Crystal; Space group; Case; Method; Remark; Result; measured
Sr₂Co₃O₈; P1̄; -; r²SCAN+U shifted to the HSE06 gap; -; "computed onset above band gap 0.12 eV; onset of direct absorption at 10 per μm 2.88 eV; direct absorption at 589 nm 0.00 per μm; efficiency of an ideal solar cell 0.5 μm thick by direct absorption 8.4 %"; -
La2YCu6; P6/mmm; -; r²SCAN; -; "interband ε2 (3 eV) 9.9; interband ε2 (5 eV) 4.7"; -
SnP2S6; R3; -; r²SCAN+rVV10; -; "mean phonon frequency (Sn) 128 cm-1; mean phonon frequency (P) 406 cm-1; mean phonon frequency (S) 246 cm-1"; -
Ca₄SiN₄; P2₁/c; Cr_Ca defect, 4e Wyckoff site, (x, y, z) = (0.05, 0.08, 0.38); r²SCAN with HSE06 band edges; further charges may be stable; "zero phonon line (electron capture at charge +2) 1.37 eV; relaxation energy (electron capture at charge +2) 1.01 eV; mean phonon energy (electron capture at charge +2) 53 meV; classical barrier to nonradiative capture (electron capture at charge +2) 0.03 eV"; -
K₂NpI₆; R3̄; -; r²SCAN+rVV10; -; "mean Bader charge (K) 0.85 e; mean Bader charge (Np) 1.91 e; mean Bader charge (I) -0.60 e"; -
SiGe₈C; R3m; -; r²SCAN; -; "density 5.057 g/cm³; mean distance to the nearest neighbour 2.303 Å; lattice constant a 3.864 Å; lattice constant c 47.33 Å; mean distance from the Si site to its 4 nearest neighbours 2.380 Å"; -
Ca2CrSbO6; P21/m; at 300 K; r²SCAN+U; -; "lattice thermal conductivity 7.0 W/(m K); isotopically pure lattice thermal conductivity 7.0 W/(m K); lattice thermal conductivity in 100 nm grains 4.8 W/(m K); lattice thermal diffusivity 2.5 mm²/s; isochoric heat capacity 2.77 MJ/(m³ K); heat capacity weighted anharmonic linewidth percent of frequency 1.6"; -
ordered CdTe₀.₂₅Se₀.₇₅; Pmm2; -; HSE06; -; computed band gap 1.3 eV; -
β-mercury peroxide; -; -; r²SCAN+rVV10; -; "mean Bader basin volume (Hg) 20.1 Å³; mean Bader basin volume (O) 11.7 Å³"; -
kosmochlor (NaCrSi₂O₆); -; -; revPBE; -; spin moment of Cr 2.39 μB; ordered moment = 2.3 μB (for Cr)
Rb2Ca2SbBi; P4mm; +3% uniaxial strain along [100], other dimensions held; r²SCAN; without LO-TO splitting; top optical phonon 191 cm-1; -
CsCeCuS3; Cmcm; -; r²SCAN+rVV10; -; "gap slope with pressure 29.2 meV/GPa; computed gap slope with log volume -1.01 eV; computed least direct gap slope with log volume -1.01 eV; hydrostatic bulk modulus 34.6 GPa"; -
Ni₄GaSn; Pmc2₁; -; r²SCAN; -; volume 12 Å³/atom; -
KCoGa6; P4/mmm; -; r²SCAN+rVV10; -; volume 19 Å³/atom; -
V₂AlC (0001)/tetragonal MoO₂ (101); -; -; r²SCAN+rVV10; -; "work of separation 4.63 J/m²; shortest distance across 2.07 Å"; -
Co2Al9; P21/c; -; r²SCAN; -; "highest mode slope 5.4 cm-1/GPa; highest mode Gruneisen parameter 1.37; least Gruneisen parameter of modes from 50 cm-1 0.93; bulk modulus 115 GPa"; -
Sr₂Fe₃O₃Se₂; Pbam; at a temperature of 300 K; r²SCAN; -; "lattice thermal conductivity within one 100 nm grain (a) 1.6 W/(m K); lattice thermal conductivity within one 100 nm grain (b) 1.1 W/(m K); lattice thermal conductivity within one 100 nm grain (c) 3.2 W/(m K)"; -
amorphous Sn57Si29W14 oxide; -; -; r²SCAN+rVV10; a learned potential made the glass; "electronic dielectric constant 3.40; static dielectric constant 9.71"; -
Ba3CuTi2O8; C2/m; -; r²SCAN; -; site moments (Cu) 0.70 μB; -
Ti₂Ru₃Ni₂Al₃(110) slab; P4mm; slab thickness = 4.3 Å; PET-OMat-S (machine-learned potential); -; surface energy 2.0 J/m2; -
monolayer GaSe on Rh(100); -; -; r²SCAN+rVV10; -; "unrelaxed work of separation 1.31 J/m²; spacing 2.25 Å; work function of the contact 5.19 eV; change of vacuum level on adding the sheet -0.772 eV"; -
Fe₅Al₄Si; P4/mmm; spin polarization neglected; r²SCAN; -; "density 6.16 g/cm³; cohesive energy 4.37 eV/atom; states at Fermi level 1.158 per eV per atom"; -
Cu₂MgGeS₂Te₂; C2; -; r²SCAN; -; "density 4.809 g/cm³; mean distance to the nearest neighbour 2.390 Å; lattice constant a 12.46 Å; lattice constant b 5.791 Å; lattice constant c 5.801 Å; β of the conventional cell 116.3 °"; -
TcH₆F₁₂; R3̄; -; r²SCAN+rVV10; -; "energy above hull 18 meV/atom; cohesive energy 3.49 eV/atom; density 2.72 g/cm³"; -
ordered CuAlTe₀.₅S₁.₅; C2; -; r²SCAN; -; lattice thermal conductivity in its best direction at 300 K by the Boltzmann equation in r2SCAN 6.36 W/(m K); -
Sc₂CrB₆; Pbam; -; r²SCAN; -; "unscreened plasma energy of free electrons 1.82 eV; least unscreened plasma energy over polarisations 1.00 eV; lowest plasmon 21.31 eV; sunlight absorbed by an opaque piece 51 %; daylight through a 10 nm film 28 %; width of hyperbolic range 0.00 eV"; -
CuAu₄; I4/mmm; -; r²SCAN; -; "shear modulus 20.3 GPa; Young's modulus 58.4 GPa; Poisson ratio 0.44; density 17.3 g/cm³; hydrostatic bulk modulus 155 GPa; universal anisotropy index 3.4"; -
Nd₃CuGeSe₇; P6₃; -; r²SCAN+rVV10; -; bulk modulus 62 GPa; -
InRhBr₆; C2; free-standing 2D crystal, 1L; vdW-DF-cx; -; cleavage energy 0.2 J/m2; -
SrMgV(PO₄)₂; P1̄; at a temperature of 300 K; r²SCAN+U; -; "median free path (heat carriers) 24 nm; median speed (heat carriers) 3.2 km/s; median lifetime (heat carriers) 6.7 ps"; -
P63/mmc V2AlC(0001) on F-43m GaN(110); -; -; r²SCAN+rVV10 with HSE06 band edges; this method failed a lab check: a barrier's change between two metals on one substrate; "electron barrier 0.532 eV; hole barrier 2.47 eV"; -
TaRh₂Zn; I4/mmm; -; r²SCAN; -; "unscreened plasma energy of free electrons 4.26 eV; least unscreened plasma energy over polarisations 2.27 eV; lowest plasmon 15.93 eV; sunlight absorbed by an opaque piece 48 %; daylight through a 10 nm film 28 %; width of hyperbolic range 0.15 eV"; -